DFT results

As measured, unstrained SrS (rock-salt, Fm-3m) has an electronic permittivity of 4.36. We ran PBEsol on rock-salt strontium sulfide (space group Fm-3m) (+4.5% biaxial strain in the (111) plane) and found that its lowest optical phonon at the zone centre (negative if imaginary) is 156.7 cm⁻¹, its mean electronic relative permittivity is 4.777, its mean lattice thermal conductivity at 300 K is 7.088 W/(m K), its lattice thermal conductivity across the c axis at 300 K is 6.793 W/(m K), its lattice thermal conductivity along the c axis at 300 K is 7.678 W/(m K) and its mean lattice thermal conductivity at 300 K with a single isotope of each element is 7.123 W/(m K). We ran PBE on B2 MoW (-4.5% uniaxial strain along [111], other dimensions held) and found that its lowest optical phonon at the zone centre (negative if imaginary) is 188.7 cm⁻¹. We ran PET-OMat-S+D3(BJ) (machine-learned potential) on AlGaNP (space group P3m1) (-3% biaxial strain in the (0001) plane) and found that its lowest optical phonon at the zone centre (negative if imaginary) is 74.55 cm⁻¹. We ran PBEsol on InScLaN3 (space group I4mm) and found that its lowest optical phonon at the zone centre (negative if imaginary) is 83.44 cm⁻¹. We ran PET-OMAD-S+D3(BJ) (machine-learned potential) on ZrSSe (space group P3m1) (+1.2% uniaxial strain along [11-20]) and found that its lowest optical phonon at the zone centre (negative if imaginary) is 127.4 cm⁻¹. When Cu3Au-type Cu3Pt (+0.75% biaxial strain in the (111) plane) is calculated with r2SCAN, the lowest optical phonon at the zone centre (negative if imaginary) is 133.9 cm⁻¹. We ran PBEsol on TiSiC2 (space group P-4m2) and found that its lowest optical phonon at the zone centre (negative if imaginary) is 256.0 cm⁻¹. We ran PBE on AgIrMoTa (space group Pmm2) and found that its lowest optical phonon at the zone centre (negative if imaginary) is 76.69 cm⁻¹. When 2H-tin disulfide (space group P-3m1) (+0.5% biaxial strain in the (0001) plane) is calculated with PET-OMat-S+D3(BJ) (machine-learned potential), the lowest optical phonon at the zone centre (negative if imaginary) is 198.2 cm⁻¹. When Ti3NbN4 (space group Cmmm) is calculated with PBEsol, the lowest optical phonon at the zone centre (negative if imaginary) is 162.3 cm⁻¹. When AlInSb2 (space group P-4m2) is calculated with PBEsol, the lowest optical phonon at the zone centre (negative if imaginary) is 47.02 cm⁻¹, the mean lattice thermal conductivity at 300 K is 13.27 W/(m K), the lattice thermal conductivity across the c axis at 300 K is 14.40 W/(m K), the lattice thermal conductivity along the c axis at 300 K is 11.01 W/(m K) and the mean lattice thermal conductivity at 300 K with a single isotope of each element is 13.36 W/(m K). When ZnSiN2 (zinc silicon nitride) (space group P3m1) is calculated with PET-OMat-S (machine-learned potential), the lowest optical phonon at the zone centre (negative if imaginary) is 169.8 cm⁻¹. We ran PET-OMat-S (machine-learned potential) on Zn2HgS3 (space group I-4m2) and found that its lowest optical phonon at the zone centre (negative if imaginary) is 36.01 cm⁻¹. We ran r2SCAN on white tin (tin) and found that its lowest optical phonon at the zone centre (negative if imaginary) is 48.49 cm⁻¹. We ran LDA on NiIn2 (space group I4/mcm) and found that its lowest optical phonon at the zone centre (negative if imaginary) is 90.95 cm⁻¹. Experiment gives unstrained CdF2 (Fm-3m) a thermal conductivity of 4.3 W/(m K) (300 K) and a thermal conductivity of 4.4 W/(m K) (300 K, steady-state longitudinal heat flow). When fluorite cadmium fluoride (space group Fm-3m) (-1.6% biaxial strain in the (001) plane) is calculated with PBEsol, the lowest optical phonon at the zone centre (negative if imaginary) is 227.9 cm⁻¹, the mean lattice thermal conductivity at 300 K is 4.822 W/(m K), the lattice thermal conductivity across the c axis at 300 K is 4.830 W/(m K), the lattice thermal conductivity along the c axis at 300 K is 4.806 W/(m K) and the mean lattice thermal conductivity at 300 K with a single isotope of each element is 4.838 W/(m K). Measurements on AgNO3 (Pbca) find a refractive index of 1.744 (293 K). We ran r2SCAN on AgNO3 (silver nitrate) (space group R-3c) and found that its lowest optical phonon at the zone centre (negative if imaginary) is -44.16 cm⁻¹, its mean electronic relative permittivity is 3.478 and its long-wavelength refractive index (mean over directions) is 1.865. We ran SevenNet-0 (machine-learned potential) on InCu2LaO4 (space group C2/m) (+2% biaxial strain in the (001) plane) and found that its lowest optical phonon at the zone centre (negative if imaginary) is 74.36 cm⁻¹. When AlInPAs (space group R3m) (+6.75% shear strain between [1-100] and [0001]) is calculated with PBE, the lowest optical phonon at the zone centre (negative if imaginary) is 67.32 cm⁻¹. We ran PBEsol on B4 magnesium selenide and found that its lowest optical phonon at the zone centre (negative if imaginary) is 53.86 cm⁻¹, its mean lattice thermal conductivity at 300 K is 16.95 W/(m K), its lattice thermal conductivity across the c axis at 300 K is 16.03 W/(m K), its lattice thermal conductivity along the c axis at 300 K is 18.78 W/(m K) and its mean lattice thermal conductivity at 300 K with a single isotope of each element is 18.10 W/(m K). When Cu2TaTi (space group P-6m2) is calculated with EAM (force field), the lowest optical phonon at the zone centre (negative if imaginary) is 55.95 cm⁻¹. When AlNbTiC (P63/mmc) is measured, the resistivity is 78 μΩ cm (300 K). When AlNbTiC (space group P-6m2) is calculated with r2SCAN, the lowest optical phonon at the zone centre (negative if imaginary) is 91.14 cm⁻¹, the resistivity from phonons at 300 K (in the basal plane) is 19.19 μΩ cm, the resistivity from phonons at 300 K (along c) is 38.25 μΩ cm, the electron-phonon coupling constant λ is 0.225 and the electrons' mean free path at 300 K is 9.934 nm. When NbVC2 (space group P-6m2) is calculated with PET-OMat-S (machine-learned potential), the lowest optical phonon at the zone centre (negative if imaginary) is 247.1 cm⁻¹. We ran PET-OMat-S (machine-learned potential) on NbTi2CN2 (space group P3m1) and found that its lowest optical phonon at the zone centre (negative if imaginary) is 121.0 cm⁻¹. We ran r2SCAN on GaAgPtRu (space group F-43m) and found that its lowest optical phonon at the zone centre (negative if imaginary) is 128.6 cm⁻¹, its electron-phonon coupling constant λ is 0.432 and its electrons' mean free path at 300 K is 4.928 nm. We ran PET-OMat-S (machine-learned potential) on Nb3Ta2 (space group R-3m) and found that its lowest optical phonon at the zone centre (negative if imaginary) is 99.30 cm⁻¹. When Ag2Na (space group Fd-3m) is calculated with r2SCAN, the lowest optical phonon at the zone centre (negative if imaginary) is 61.34 cm⁻¹, the electron-phonon coupling constant λ is 0.212 and the electrons' mean free path at 300 K is 23.58 nm. When Si2CO6 (space group C2) is calculated with MACE-MPA-0 (machine-learned potential), the lowest optical phonon at the zone centre (negative if imaginary) is 132.5 cm⁻¹. We ran PBEsol on ScBi2GaO6 (space group R-3) (on the lattice of ScBi2AlO6) and found that its lowest optical phonon at the zone centre (negative if imaginary) is 92.91 cm⁻¹, its mean electronic relative permittivity is 6.674, its long-wavelength refractive index (mean over directions) is 2.583 and its birefringence (extraordinary less ordinary index) is -0.136. We ran PET-OMAD-S+D3(BJ) (machine-learned potential) on AlGaInP3 (space group P3m1) and found that its lowest optical phonon at the zone centre (negative if imaginary) is 49.90 cm⁻¹. When Ti3CN (space group R3m) is calculated with PET-OMat-S (machine-learned potential), the lowest optical phonon at the zone centre (negative if imaginary) is 154.1 cm⁻¹. We ran LDA on hcp yttrium (space group P63/mmc) and found that its lowest optical phonon at the zone centre (negative if imaginary) is 85.96 cm⁻¹.